BH2C2INF3 (P21/c, 40 atoms per cell, 173 K, diffraction) | measured | volume of the unit cell 594.6 Å³, or 14.87 Å³ per atom